According to r2SCAN, Mg2Zn2InNS4 (Pca21) has a mean atomic volume of 20 Å^3/atom.
At the r2SCAN level, YTh2B6C3 (P6/mmm) shows a mean atomic volume of 12 Å^3/atom.
According to r2SCAN+rVV10, Rb2ZnSnBr6 (R-3) has a mean atomic volume of 32 Å^3/atom.
According to SevenNet-l3i5 (machine-learned potential), Sr2WTiO6 (C2/m) (-0.8% uniaxial strain along [100]) has a mean atomic volume of 13 Å^3/atom.
At the r2SCAN level, hexagonal strontium manganite (P63/mmc) shows a mean atomic volume of 12 Å^3/atom. In the lab, it shows a volume of 11.64 Å³/atom (diffraction).
According to r2SCAN, ordered MnAs0.75P0.25 (Pmm2) has a mean atomic volume of 17 Å^3/atom.
At the r2SCAN level, YAgAu (P4/mmm) shows a mean atomic volume of 21 Å^3/atom.
At the PBEsol level, NbCrGe (P-62m) shows a mean atomic volume of 14 Å^3/atom.
At the PET-MAD-S 1.6 (machine-learned potential) level, zinc-blende InSb (F-43m) (+3.6% uniaxial strain along [110]) shows a mean atomic volume of 35 Å^3/atom. In experiments on unstrained InSb (F-43m), the volume is 33.98 Å³/atom (diffraction).
According to r2SCAN+rVV10, AuNpO2(TeO3)2 (C2/m) has a mean atomic volume of 16 Å^3/atom.
At the PET-MAD-S 1.6 (machine-learned potential) level, Hf2Si (dihafnium silicide) (I4/mcm) (uniaxial strain ∥ [110]: +2%) shows a mean atomic volume of 19 Å^3/atom.
At the r2SCAN level, Lu3Fe2Co6Ni (R-3m) shows a mean atomic volume of 14 Å^3/atom.
At the r2SCAN level, W3Au (Pm-3n) (uniaxial strain ∥ [111]: -1.6%) shows a mean atomic volume of 16 Å^3/atom.
At the r2SCAN level, Fe14IrZn (Cmmm) shows a mean atomic volume of 12 Å^3/atom.
According to r2SCAN+D3(BJ)-ATM, C12H4F4Cl2Se2 (P-1) has a mean atomic volume of 13 Å^3/atom.
According to r2SCAN, GaAlAsSb (P2/m) has a mean atomic volume of 27 Å^3/atom.
At the r2SCAN+rVV10 level, CsRbMgGeTe4 (I-4) shows a mean atomic volume of 39 Å^3/atom.
At the r2SCAN level, Na6CrS4 (P63mc) (non-spin-polarized) shows a mean atomic volume of 21 Å^3/atom.
At the r2SCAN level, Y8C3OS4 (R-3m) shows a mean atomic volume of 19 Å^3/atom.
According to TPSS, TiNb2 (Fd-3m) has a mean atomic volume of 19 Å^3/atom.
According to r2SCAN+rVV10, GaNbSbO5 (C2/c) has a mean atomic volume of 13 Å^3/atom.
At the MACE-MPA-0 (machine-learned potential) level, Rb4Pd2AsP3 (Pm) shows a mean atomic volume of 30 Å^3/atom.
At the r2SCAN level, MoNi4As2 (P42/mnm) shows a mean atomic volume of 12 Å^3/atom.
According to r2SCAN, LaAgIn (P-6m2) has a mean atomic volume of 27 Å^3/atom.
According to PET-MAD-S 1.6 (machine-learned potential), LiSe (Immm) has a mean atomic volume of 20 Å^3/atom.
According to r2SCAN, BaPb4Se5 (Immm) has a mean atomic volume of 31 Å^3/atom.
According to r2SCAN, Fe3Co9Si4 (P63/mmc) has a mean atomic volume of 11 Å^3/atom.
At the PBEsol level, ordered Cd0.25Mg0.75Te (Pmm2) shows a mean atomic volume of 34 Å^3/atom.
At the CHGNet 0.3.0 (machine-learned potential) level, Mg3Zn2S3Se2 (R3m) shows a mean atomic volume of 24 Å^3/atom.
According to r2SCAN, HfPt2Zn (Fm-3m) has a mean atomic volume of 16 Å^3/atom.
At the GAM level, CdSe (cadmium selenide) (P42/mnm) shows a mean atomic volume of 33 Å^3/atom. Measurements on CdSe (P63mc) find a volume of 28.05 Å³/atom (diffraction).
According to PET-OMat-S (machine-learned potential), BaPd3Au2 (P6/mmm) has a mean atomic volume of 21 Å^3/atom.